We ran HSE06 on orthorhombic calcium scandate (CaSc2O4) [Cmcm] and found that its computed E_g (direct) is 4.69 eV and its computed band gap including spin-orbit coupling is 4.48 eV. We ran HSE06 on monoclinic C12H8CoN2O6 [C2/c] and found that its computed E_g (direct) is 2.57 eV. We ran HSE06 on KNiAu3(CN)6 [P312] and found that its computed E_g (direct) is 2.87 eV and its computed band gap including spin-orbit coupling is 2.59 eV. Experimentally, GaTe0.5Se0.5 (alloy, monoclinic, C2/m) has a band gap of 1.8 eV (nanostructure, photoluminescence). When rhombohedral ordered GaTe0.5Se0.5 [R3m] is calculated with HSE06+D3, the computed E_g (direct) is 1.10 eV, the computed band gap including spin-orbit coupling is 1.02 eV, the volumetric mass density is 5.51 g/cm^3 and the formation energy with respect to competing phases is 31 meV per atom. We ran HSE06 on rhombohedral Rb3LaCl6 [R-3] and found that its computed E_g (direct) is 6.61 eV and its computed band gap including spin-orbit coupling is 6.48 eV. When monoclinic C17H13ClO2 [P21] is calculated with HSE06, the computed E_g (direct) is 4.25 eV and the computed band gap including spin-orbit coupling is 4.19 eV. When monoclinic Na2PaUS6 [P21/c] is calculated with HSE06, the computed E_g (direct) is 2.23 eV. When four-layer hexagonal barium ruthenate is calculated with HSE06, the computed E_g (direct) is 1.03 eV. When trigonal CaInVCl6 [P312] is calculated with r²SCAN+U+rVV10, the computed E_g (direct) is 0.80 eV. When orthorhombic Cs2CaZnAs2 [Ibam] is calculated with HSE06, the computed E_g (direct) is 1.93 eV and the computed band gap including spin-orbit coupling is 1.61 eV. We ran HSE06 on rhombohedral cadmium tin nitride (CdSnN2) [R-3m] and found that its computed E_g (direct) is 1.14 eV and its computed band gap including spin-orbit coupling is 0.87 eV. When trigonal Ba3MnPu2O9 [P-3m1] is calculated with HSE06, the computed E_g (direct) is 1.80 eV. When triclinic C6H6LaNO8S [P-1] is calculated with HSE06, the computed E_g (direct) is 4.11 eV and the computed band gap including spin-orbit coupling is 4.11 eV. We ran HSE06 on KIn2TaCl8 [P-1] and found that its computed E_g (direct) is 1.60 eV, its computed band gap including spin-orbit coupling is 1.29 eV and its computed smallest direct gap including spin–orbit coupling (SOC) is 1.54 eV. When triclinic Rb(O2)4F6 [P-1] is calculated with HSE06, the computed E_g (direct) is 3.60 eV. We ran r²SCAN+rVV10 on triclinic C12H13ClO4 [P-1] and found that its computed E_g (direct) is 3.02 eV.